DFT results

r2SCAN run on YZn₁₁Al (space group C2/m) finished: ω_p = 5.68 eV, RMS Fermi velocity = 9.48 ×10⁵ m/s, ρ_0λ product = 15.5 ×10⁻¹⁶ Ω m², ω_p,min = 5.05 eV, highest plasma frequency ω_p in any direction = 6.67 eV, product of resistivity and electron mean free path along the most favourable axis = 11.6 ×10⁻¹⁶ Ω m²
r²SCAN+DMFT at 600 K with a fixed double counting run on ScTaFe4Al2 (space group P4/mmm), double counting: fixed, bands: r2scan, kelvin: 600 finished: relative DMFT spectral weight of the magnetic ions at the poorer gap edge (taken as 0 for no gap or a gap set by a wide band) = 0.00 %
r²SCAN+rVV10 run on BaAuAs (space group P6₃/mmc), (101̄0) surface, AuAs termination above 2 Ba finished: directionally averaged tensile surface stress = 0.1 N/m
r2SCAN run on Ta₂VC₃ (space group C2/m) finished: single-crystal elastic constant C46 = 22.5 GPa
HSE06 run on AlSi₅B₂₃ (space group Cm) finished: calculated energy band gap = 1.70 eV
r²SCAN, at 300 K with vibrations run on Pd₂Sn (space group Pnma) finished: V(300 K) from r2SCAN with phonon contributions = 17.04 Å³/atom
r2SCAN run on TiV₄Cr (space group F4̄3m) (remark: doubtful: a missing or small moment may come from starting with too little spin, or none) finished: density of states within about 0.2 eV of the Fermi energy = 1.584 states/eV per atom
r2SCAN run on Na₄Mg(SCN)₆ (space group P3̄1c) (remark: without LO-TO splitting) finished: top zone-centre optical mode = 2170 1/cm
r2SCAN run on Ta₂VSi₆ (space group C222) finished: ω_p = 3.25 eV, RMS Fermi velocity = 3.83 ×10⁵ m/s, ρ_0λ product = 19.8 ×10⁻¹⁶ Ω m², ω_p,min = 2.91 eV, highest plasma frequency ω_p in any direction = 3.83 eV, product of resistivity and electron mean free path along the most favourable axis = 19.4 ×10⁻¹⁶ Ω m²
r²SCAN+rVV10 with HSE06 band edges run on P42/mnm SnO2(110) on Pmc21 AlGaN2(010) [wurtzite (10-10)] finished: valence band discontinuity ΔE_v (positive if higher in SnO₂) = -1.35 eV, conduction band discontinuity ΔE_c (positive if higher in SnO₂) = -2.88 eV
r2SCAN run on Ca2PoF2 (space group I4/mmm) finished: zz component of the F electric-field-gradient tensor in its principal axis system = -0.24 ×10²¹ V/m², EFG asymmetry parameter η at the F site = 0.00
r2SCAN run on Hf₂Ni₃CuIn₂ (space group P3m1) finished: wavelength of the reflectance dip = 690 nm, reflectivity at the bottom of the spectral dip = 38 %
r²SCAN+rVV10 run on Immm V₃B₄ (112) on a P3̄m1 CaMg₂Bi₂ (0001) substrate finished: smallest cross-interface atomic separation = 2.24 Å
PBEsol run on diiron nitride (space group P3̄1m) finished: volume per atom = 9.0 Å³/atom; vs experimental value: volume 9.75 Å³/atom (diffraction)
HSE06 run on Mn2HfWO8 (space group Cmmm) (remark: not the ground state) finished: calculated largest gap near E_F = 2.133 eV, calculated energy gap between occupied and unoccupied states = 2.133 eV, largest on-site spin moment = 3.508 Bohr magnetons
r²SCAN+U run on calcite-type vanadium borate, absolute temperature 300 K finished: lattice contribution to the thermal conductivity parallel to a = 33 W/(m K), lattice contribution to the b-axis thermal conductivity = 33 W/(m K), κ_lat (c axis) = 31 W/(m K)